Simulation summary

Within GW (G0W0@PBE), trigonal Mg$_3$P$_2$ in P$\bar{3}$m1 is found to have a calculated smallest direct gap of 2.537 eV. As measured, Mg3P2 (Ia-3) has a band gap of 1.6 eV (approximate value).

Within DFT (PBE), orthorhombic BaNiPbSn$_3$ in Cmcm is found to have a magnetic moment of 0.00 μB/atom.

tetragonal TaMn$_4$Co$_{10}$Ge$_5$ in I4/m was studied in r2SCAN meta-GGA, where its largest atomic moment equals 3.32 μB, its magnetisation equals 1.13 T, its size of the spin polarisation at Fermi level equals 100 % and its lead of parallel spins over the best other order equals 126 meV per magnetic atom.

Within HSE06 hybrid DFT, monoclinic ordered GeI$_{0.5}$Cl$_{1.5}$ in Cm is found to have a calculated band gap of 1.68 eV.

Within r2SCAN+rVV10, rhombohedral TlYTe$_2$ in R$\bar{3}$m is found to have a magnetic moment of 0.00 μB/atom.

Within WC, antiperovskite Sr$_3$NSb in Pm$\bar{3}$m is found to have a calculated band gap of 0.19 eV. Measurements on it find a band gap of 1.15 eV (powder, diffuse reflectance).

Within r2SCAN meta-GGA, tetragonal Ta$_2$Si in I4/mcm is found to have a density of 13.48 g/cm³ and a states at Fermi level of 0.48 per eV per atom. Experiment gives it a density of 13.54 g/cm³ (X-ray).

monoclinic wolframite ScNbO$_4$ was studied in r2SCAN meta-GGA, where its electronic permittivity equals 4.99.